| Crystal | Symmetry | Theory | Result | lab value |
|---|---|---|---|---|
| Cs3CeBi2S6 | C2/m | r2SCAN+rVV10 shifted to the HSE06 gap | RI (long-wavelength limit) 2.28; high-frequency dielectric constant 5.19; optical constant n at 589 nm 2.37; long-wavelength Δn 0.122; birefringence at 589 nm 0.144; Abbe number 20 | - |
| Sc4CoAu3 | P4/mmm | r²SCAN | lightness in the CIE L*a*b* color space 67; a* value 6; color parameter b* 5; colour coordinate C* (CIELAB) 8 | - |
| Ga | P-1 | AM05 | V/N 17.8 Å3/atom | Ga (Cmcm): volume 18.63 Å³/atom (220 K, diffraction) |
| Hg2Cd | I4/mmm | r²SCAN | 450 nm reflectance 64 %; 550 nm reflectance 77 %; 633 nm reflectance 78 %; 650 nm reflectance 77 % | - |